Simulation summary

We ran HSE06 hybrid DFT on AlBe₂CuSe₄ (space group I4̄, no. 82) and found that its calculated band gap is 3.0 eV.
We ran r2SCAN meta-GGA on ScNb2VB4 (space group Amm2) and found that its calculated band gap is 0.0 eV.
When Bi₃Mg₄Ba₂As (space group Cm, no. 8) is calculated with DFT-LDA, the calculated band gap is 0.6 eV.
When CuYbSb (space group P6₃/mmc, no. 194) is calculated with r2SCAN meta-GGA, the calculated band gap is 0.0 eV.
When Hf₂SrBaO₆ (space group Imm2, no. 44) is calculated with G0W0 with spin-orbit coupling, the calculated band gap is 6.0 eV.
Experiment gives Si0.5Ge0.5 (alloy, amorphous) an optical gap of 1.45 eV (film, hydrogenated a-Si,Ge:H, about 50 at.% Ge, glow discharge, Tauc plot). When SiGe (space group R3̄m, no. 166) (-2% biaxial strain in the (0001) plane) is calculated with revPBE, the calculated band gap is 0.3 eV.
We ran r2SCAN meta-GGA on Zn₂Zr₇Te₂ (space group Imm2, no. 44) (no spin) and found that its calculated band gap is 0.0 eV.
We ran r2SCAN meta-GGA on MoNbN₂ (space group P6₃/mmc, no. 194) and found that its calculated band gap is 0.0 eV.
We ran optB86b-vdW on PtHgO₂ (space group C2/m, no. 12) and found that its calculated band gap is 0.6 eV.
We ran HSE06 hybrid DFT on Al₅Ga₃O₁₂ (space group R3, no. 146) and found that its calculated band gap is 6.4 eV.
We ran HSE06 hybrid DFT on TaSeF3 (space group Imm2) and found that its calculated band gap is 3.1 eV.
We ran HSE06 hybrid DFT on SnAl₂MgAs₄ (space group I4̄, no. 82) and found that its calculated band gap is 1.5 eV.
When ThBaCl₆ (space group P4₂/m, no. 84) is calculated with HSE06 hybrid DFT, the calculated band gap is 6.1 eV.
We ran DFT-LDA on TaRu₂Nb (space group Fm3̄m, no. 225) and found that its calculated band gap is 0.0 eV.
We ran DFT (PBE) on BeFe₃Zr₃Ge₂ (space group P6̄2m, no. 189) and found that its calculated band gap is 0.0 eV.
We ran HSE06 hybrid DFT on Cs2Hg2BiSb (space group Imm2) and found that its calculated band gap is 0.0 eV.
When Al₃PAs₂ (space group P3m1, no. 156) (+2% biaxial strain in the (10-10) plane) is calculated with r2SCAN meta-GGA, the calculated band gap is 1.5 eV.
In the lab, AgBr (Fm-3m) at ambient pressure shows a band gap of 2.5 eV (powder, UV-vis diffuse reflectance). We ran r2SCAN meta-GGA on rock-salt silver bromide (at 2 GPa) and found that its calculated band gap is 1.2 eV.
As measured, unstrained NaF (Fm-3m) has a band gap of 11.0 eV. When rock-salt NaF (space group Fm-3m) (+2% uniaxial strain along [111]) is calculated with GW (G0W0 from PBE), the calculated band gap is 10.5 eV.
We ran HSE06 hybrid DFT on Sn₃TlSrCs₃ (space group Cc, no. 9) and found that its calculated band gap is 0.8 eV.
We ran r2SCAN+U on Th₂FeLaO₆ (space group R3̄m, no. 166) and found that its calculated band gap is 0.5 eV.
When Mo₂WSe₆ (space group P6̄m2, no. 187) is calculated with HSE06 hybrid DFT, the calculated band gap is 1.5 eV.
We ran AM05 on antiperovskite InNi₃N and found that its calculated band gap is 0.0 eV.
We ran r2SCAN meta-GGA on IrLaC (space group P4₂/mmc, no. 131) and found that its calculated band gap is 0.0 eV.
In experiments on LiMgBi (F-43m), the band gap is 0.4 eV (antifluorite type). We ran HSE06 hybrid DFT on half-Heusler LiMgBi (space group F-43m) and found that its calculated band gap is 0.7 eV.
Experiment gives unstrained LaScO3 (Pnma) a band gap of 6.0 eV (onset of optical conductivity). We ran r2SCAN meta-GGA on cubic perovskite LaScO₃ (on the lattice of ScInO3) and found that its calculated band gap is 3.3 eV.
We ran vdW-DF-cx on AuLuOSe (space group Cmme, no. 67) and found that its calculated band gap is 0.4 eV.
We ran r2SCAN meta-GGA on CsKS₂C₂N₂ (space group P1, no. 1) and found that its calculated band gap is 4.3 eV.
As measured, InN (P63mc) has a band gap of 0.67 eV (direct). We ran PBE0 on InN (indium nitride) and found that its calculated band gap is 1.4 eV.
Measurements on Dy2O3 (Ia-3) find a band gap of 4.8 eV. When monoclinic dysprosium oxide is calculated with HSE06 hybrid DFT (remark: 4f levels left out), the calculated band gap is 5.6 eV.
In experiments on HfNiSn (half-Heusler, F-43m), the band gap is 0.22 eV (approximate, undoped). We ran HSE06 hybrid DFT on hafnium nickel tin half-Heusler (+2.4% biaxial strain in the (001) plane) and found that its calculated band gap is 0.3 eV.
We ran HSEsol on Cs2PdBr2Cl3 (space group P4/mmm) and found that its calculated band gap is 1.6 eV.